Calculated properties

We ran r2SCAN, of the electrons alone, at long wavelengths on 1T-Sc2CCl2 (P-3m1) and found that its double refraction is 0.811 and its refractive index n is 2.595.
We ran DFT (PBEsol) on 3R-AgInO₂ (biaxial ε∥ = -0.5%, (0001) plane) and found that its B0 is 128 GPa.
When ZrTa₃C₄ (#65) is calculated with r2SCAN meta-GGA, the density is 12.29 g/cm3, the energy above the convex hull of competing phases is 0 meV/atom, the cohesive energy per atom is 8.29 eV/atom and the electronic density of states at the Fermi level N(EF) is 0.29 per eV per atom.
We ran PET-OMat-S (machine-learned potential) on NbGe₃ (#139) and found that its atomic volume is 17.5 Å3/atom.
When antifluorite Li₂Te is calculated with DFT (PBEsol), the atomic volume is 22.3 Å3/atom. In the lab, Li2Te (Fm-3m) shows a volume of 22.93 Å³/atom (diffraction).
When LiNbS₂ (#164) is calculated with SevenNet-0 (machine-learned potential), the heat of formation is -1.04 eV/atom.
We ran r2SCAN meta-GGA on Rb₂ZnTiSe₄ (#5) and found that its net magnetization is 0.00 μ_B/atom.
We ran r2SCAN meta-GGA on Ta (#229) (biaxial ε∥ = -1%, (001) plane) and found that its ab-plane electron-phonon resistivity at room temperature is 13.89 μΩ-cm, its c-axis electron-phonon resistivity at room temperature is 14.46 μΩ-cm, its electron-phonon coupling constant λ is 1.016 and its mean free path of electrons at room temperature is 3.411 nm. In experiments on unstrained Ta (Im-3m), the resistivity is 12.4 μΩ cm (bulk) and the electron–phonon coupling constant is 0.65 (by McMillan's formula, from Tc and Debye temperature, mu* = 0.13).
When YGeS (P4/nmm) is calculated with the learned potential PET-MAD, at its own relaxed structure and not DFT's, the V0 (MLIP-relaxed structure) is 20.93 Å3/atom, the formation energy ΔEf with structures relaxed and evaluated by a machine-learned interatomic potential is -1.565 eV/atom and the MLIP energy above competing phases (MLIP-relaxed structures) is 19 meV/atom.
When CaCuZn₃Al (#187) is calculated with DFT (PBEsol), the density is 5.46 g/cm3 and the electronic density of states at the Fermi level N(EF) is 0.35 per eV per atom.
We ran HSE06+D3, of the electrons alone, at long wavelengths on CdAsO₂Cl (#1) and found that its refractive index n is 1.868 and its double refraction is 0.144.
We ran r2SCAN meta-GGA on TlCuS (P4/nmm) and found that its static dielectric constant is 42.2.
We ran WC on B1 AgCl (initial structure: rock salt) and found that its atomic volume is 20.5 Å3/atom. Measurements on it find a volume of 21.33 Å³/atom (diffraction).
We ran LAK on W₃NbS₄Te₄ (#6) (remark: doubtful: it includes the strain energy of another functional's geometry) and found that its heat of formation is -0.40 eV/atom.
We ran r2SCAN meta-GGA on LiCrO₂ (#227) and found that its Γ-point spin-phonon shift is 72 cm-1 and its lowest zone-center optical mode frequency found in either magnetic configuration is 214 cm-1.
We ran r2SCAN meta-GGA on Pt3Sb2Se2 (C2/m) and found that its net magnetization is 0.00 μ_B/atom.